Values from experiment

| formula | unit-cell volume [Å³], experimental |
|---|---|
| BH4O2F3 (P21/c, 40 atoms per cell, diffraction) | 356.8 |
| SiC (8H, P63mc, Z = 8, 300 K) | 165.4 |
| Cu3N (Pm-3m, 4 atoms per cell, diffraction) | 55.48 |
| Sr2MnH6O6 (P21/c, 30 atoms per cell, 298 K, diffraction) | 289.5 |
| TmNiSn (Pnma, Z = 4, X-ray powder diffraction) | 235.5 |
| Zn (hcp, P63/mmc, 2 atoms per cell) | 30.42 |
| Be2Mo (C14, P63/mmc, 12 atoms per cell) | 125.5 |
| Li (fcc, Fm-3m, 4 atoms per cell) | 85.42 |
| Nd2CuO4 (I4/mmm, 14 atoms per cell, 293 K, diffraction) | 190 |
| MgHg (CsCl type, Pm-3m, Z = 1) | 40.71 |
| TiS2 (P-3m1, Z = 1, powder X-ray diffraction) | 57.4 |
| H6C3Se2SO3F3 (P-1, 36 atoms per cell, 173 K, diffraction) | 458.1 |
| Sb2O3 (senarmontite, Fd-3m, Z = 16) | 1382 |
| Y3Ru (Pnma, Z = 4, single crystal, single-crystal X-ray diffraction) | 429.6 |
| HfSiSe (P4/nmm, 6 atoms per cell, diffraction) | 109.6 |
| CaPtAs (tetragonal noncentrosymmetric CaPtAs type, I41md, Z = 12, x-ray diffraction) | 763.5 |
| Se (gray (hexagonal), P3121, 3 atoms per cell) | 81.49 |
| ZrB2 (P6/mmm, Z = 1, powder, 300 K, X-ray diffraction) | 30.7 |
| Mg(AlH4)2 (P-3m1, 11 atoms per cell, powder X-ray diffraction) | 137.1 |
| C22H15Cl2O6P (P1, 46 atoms per cell, 293 K, diffraction) | 536.7 |
| Ho4InNi2Ge4 (C2/m, 22 atoms per cell, 293 K, diffraction) | 429 |
| CrCl2 (Pnnm, Z = 2, diffraction) | 138 |
| LuAuGe (P63mc, Z = 2, X-ray diffraction) | 118.1 |
| Gd2O3 (Ia-3, Z = 16) | 1256 |